{"compound": "monoclinic calcium thiocyanate", "space_group": "C2/c, monoclinic", "system": "H interstitial, in the growth regime where the defect forms most readily", "method": "r2SCAN with HSE06 band edges", "formation energy with Fermi level in mid gap [eV]": 1.81}
{"compound": "Ti4Co5Ni", "space_group": "P4/mmm", "method": "r²SCAN", "elastic constant (C11) [GPa]": 265, "elastic constant (C12) [GPa]": 123, "elastic constant (C13) [GPa]": 107, "elastic constant (C33) [GPa]": 287, "elastic constant (C44) [GPa]": 99.3, "elastic constant (C66) [GPa]": 113}
{"compound": "tetragonal Al2NiMn", "space_group": "P4/mmm, tetragonal", "method": "r²SCAN", "site moments (Mn) [μB]": 3.00, "site moments (Al) [μB]": -0.06}
{"compound": "amorphous As16Ge11Si7Te66", "method": "HSE06", "remark": "a learned potential made the glass", "computed gap without tail states [eV]": 1.473}
{"compound": "trigonal MgCa2I6", "space_group": "P-31m, trigonal", "method": "HSE06", "computed band gap [eV]": 4.35}
{"compound": "Hg2SiSeS3", "space_group": "P1", "method": "r²SCAN", "volume [Å³/atom]": 24.2}
{"compound": "monoclinic C7H6ClN3", "space_group": "P21/c, monoclinic", "method": "HSE06", "computed least direct gap [eV]": 3.83, "computed band gap with spin-orbit coupling [eV]": 3.83}
{"compound": "monoclinic Pu2UNa2Se6", "space_group": "C2/m, monoclinic", "method": "r2SCAN+rVV10", "effective density of valence states at 300 K [per cm³]": 9.9e+19, "distance to the next valence band of its spin [eV]": 0.30, "distance to the valence top of the other spin [eV]": 1.52}
{"compound": "monoclinic K2SiSeS2", "space_group": "C2/m, monoclinic", "method": "r2SCAN+rVV10", "mean Bader charge (K) [e]": 0.83, "mean Bader charge (Si) [e]": 2.57, "mean Bader charge (Se) [e]": -1.33, "mean Bader charge (S) [e]": -1.45}
{"compound": "orthorhombic dicalcium germanide", "observed": "Ca2Ge (P63mc): volume 31.39 Å³/atom (diffraction)", "method": "r²SCAN", "volume [Å³/atom]": 27.8}
{"compound": "DyCl3", "space_group": "Cmcm", "system": "electrons", "method": "HSE06", "Seebeck coefficient at 600 K (doping 1e+18 per cm³) [μV/K]": -596, "Seebeck coefficient at 600 K (doping 1e+19 per cm³) [μV/K]": -399, "Seebeck coefficient at 600 K (doping 1e+20 per cm³) [μV/K]": -209, "Seebeck coefficient at 600 K (doping 1e+21 per cm³) [μV/K]": -71}
{"compound": "tetragonal GaPt4Mn3", "space_group": "I4/mmm, tetragonal", "method": "r²SCAN", "electrons per atom (filled shells, Mn 3d)": 5.5, "band centre from the Fermi level (filled shells, Mn 3d) [eV]": -3.19, "electrons per atom (filled shells, Pt 5d)": 9.1, "band centre from the Fermi level (filled shells, Pt 5d) [eV]": -3.82, "electrons per atom (filled shells, Ga 4s)": 1.3, "band centre from the Fermi level (filled shells, Ga 4s) [eV]": -7.53}
{"compound": "tetragonal ZnRu3Ta8", "space_group": "P4/mmm, tetragonal", "method": "GGA-PBEsol", "remark": "without LO-TO splitting", "highest zone-center phonon frequency [cm-1]": 218}
{"compound": "rhombohedral ordered Ge0.6Si0.4", "space_group": "R-3m, rhombohedral", "system": "+4.5% (0001) biaxial strain, out-of-plane dimension fixed", "method": "GFN1-xTB (tight binding)", "lowest optical phonon at the zone centre (negative if imaginary) [cm⁻¹]": 45.85}
{"compound": "triclinic Ca4P6O19", "space_group": "P-1, triclinic", "system": "H interstitial, in the growth regime where the defect forms most readily", "method": "r2SCAN with HSE06 band edges", "formation energy with Fermi level in mid gap [eV]": 1.32}
{"compound": "beta-MgMoO4", "space_group": "C2/m", "observed": "band gap 4.97 eV (single crystal, optical absorption edge)", "method": "r2SCANh", "computed least direct gap [eV]": 5.08, "density [g/cm³]": 3.84, "energy above competing phases [meV/atom]": -45}